Calculated properties

formula	symmetry	case	theory	remark	result	expt.
Ag2ZnSnTeS3	Cm, #8	-	r2SCAN with spin–orbit coupling	The undoped crystal's own electrons and holes change the coefficient by 10 μV/K or more up to 10¹⁹ per cm³ at 600 K and up to 10²⁰ at 900 K, and the second set's often at heavier doping and lower temperature too. Those values, of which some even have their sign reversed, hang on the gap, and on giving electrons and holes the same relaxation time. r2SCAN usually makes a gap too narrow. HSE06 gives these bands a gap of 0.89 eV	undoped Seebeck coefficient along the best-conducting direction at 600 K 15 μV/K; undoped Seebeck coefficient along the best-conducting direction at 900 K 46 μV/K; undoped Seebeck coefficient along the second-best conducting direction at 300 K -602 μV/K; undoped Seebeck coefficient along the second-best conducting direction at 600 K -318 μV/K; undoped Seebeck coefficient along the second-best conducting direction at 900 K -247 μV/K	-
SnCd3Te4	I-42m, #121	-	r2SCAN	doubtful	average electron effective mass 0.27 m₀	-
Ba5Si	C2/m	-	r2SCAN	-	formation energy per atom -0.15 eV/atom	-
B5Al3PSb7	Pmm2, #25	uniaxial strain ε = -0.8% along [100]	PBEsol	-	electronic density of states near the Fermi level (within about 0.4 eV) 0.112 states/eV per atom; strain energy Es 0.374 meV atom⁻¹; applied uniaxial stress (σ > 0 for tension) -0.660 GPa	-
La3Ga4Ge	I4/mcm, #140	-	r2SCAN	-	EFG tensor eigenvalue Vzz for Ga -3.82 ×10²¹ V/m²; asymmetry parameter of the electric field gradient at Ga 0.71; modulus of the gallium nuclear quadrupole coupling e²Qq/h 15.8 MHz; max. NQR freq. (Ga) 8.54 MHz; EFG tensor eigenvalue Vzz for Ge 2.07 ×10²¹ V/m²; asymmetry parameter of the electric field gradient at Ge 0.00	-
Ca4ZnCoSi4O14	P-4, #81	-	r2SCAN+U	-	conduction-band density-of-states effective mass 0.34 m₀; effective density of states for electrons at T = 300 K 4.9e+18 cm^-3; energy separation to the next conduction band of the same spin 0.63 eV; opposite-spin CB edge relative to the overall CB minimum 0.05 eV; hole eff. mass 19 m₀; mdh* 8.5 m₀	-
InSbSe	Pm, #6	sheet, thickness 1 layer	HSE06+D3	-	energy of cleavage 0.19 J/m²	-
CsYZnBr6	P312, #149	-	r2SCAN+rVV10	-	energy above the convex hull 68 meV atom⁻¹; cohesive energy 3.46 eV/atom; crystallographic density Dx 3.75 g cm⁻³	-
VSn2Pt2Se10	P-3m1, #164	-	rev-vdW-DF2	-	cell volume per atom 22.8 A^3/atom	-
La2Pt4AlSi3	P-4m2, #115	-	r2SCAN	-	ρλ along the worst axis 54.0 ×10⁻¹⁶ Ω m²	-
K2Cd(SeO3)2	R-3m, #166	holes	r2SCAN with spin–orbit coupling	The holes are so heavy that they may hop rather than move in bands, which the calculation assumes	peak relaxation-time-normalized power factor at 300 K 11 ×10¹⁰ W/(m K² s); peak relaxation-time-normalized power factor at 600 K 11 ×10¹⁰ W/(m K² s); peak relaxation-time-normalized power factor at 900 K 11 ×10¹⁰ W/(m K² s)	-
Ba2ZnO3	C2/c, #15	lithium substituting for zinc (Li_Zn), in the growth limit that most favours this defect	r2SCAN with HSE06 band edges	further charges may be stable	E_form at the VBM (q = -1) 1.64 eV	-
Fm-3m HfC(100) on P-3m1 Ta2C(01-11)	-	-	r2SCAN+rVV10	-	interfacial work of separation 2.38 J/m²; d_min (film–substrate) 2.24 Å; interfacial contact potential -0.439 eV	-
La8SiTe4S3	R-3m, #166	-	HSE06	-	theoretical band-gap energy (incl. SOC) 0.00 eV	-
Y3Fe2Si3	Cmcm, #63	-	r2SCAN	-	incompressibility 93 GPa	-
NaGaTe2	I4/mcm, #140	-	DD-r2SCANH with spin-orbit coupling	-	lowest direct band-to-band transition energy minus band gap in DD-r2SCANH 0.27 eV	-
non-crystalline Al2O3–La2O3–ZrO2 (53.5 mol% Al2O3, 21.9 mol% La2O3, 24.6 mol% ZrO2)	-	-	r2SCAN+rVV10	a learned potential made the glass	average Born effective charge of Al 2.77 e; average Born effective charge of La 4.03 e; average Born effective charge of O -2.14 e; average Born effective charge of Zr 4.66 e	-
CaZn(SO4)2	P-4n2, #118	-	r2SCAN+U ΔSCF, scaled to measurement	-	estimated lowest 4f→5d absorption energy of Ce³⁺ 4.11 eV	-
C19H16N2OS	P1, #1	-	r2SCAN+rVV10	-	energy above the convex hull 185 meV atom⁻¹; cohesive energy 5.17 eV/atom; crystallographic density Dx 1.42 g cm⁻³	-
I41/amd WB(001) on Fm-3m ZrO2(111)	-	-	r2SCAN+rVV10	-	d_min (film–substrate) 2.07 Å; interfacial dipole 0.0893 eV	-
SnTaO3	C2, #5	-	r2SCAN	-	cell volume per atom 16.7 A^3/atom	SnTaO3 (Pm-3m): volume = 11.68 Å³/atom (diffraction)
Ba3Cu2O5	Immm	-	HSE06	-	magnitude of the largest Cu magnetic moment within atomic spheres 0.62 Bohr magnetons	-
inverse spinel nickel gallate	P4_122, #91	-	r2SCAN+U and PBEsol+U	signs depend on the cell's orientation	e14 component of the piezoelectric stress tensor 0.00 C/m2	-
Ba6Cu3Sn3SbTe16	R3c, #161	-	HSE06	-	formation energy per atom -0.95 eV/atom	-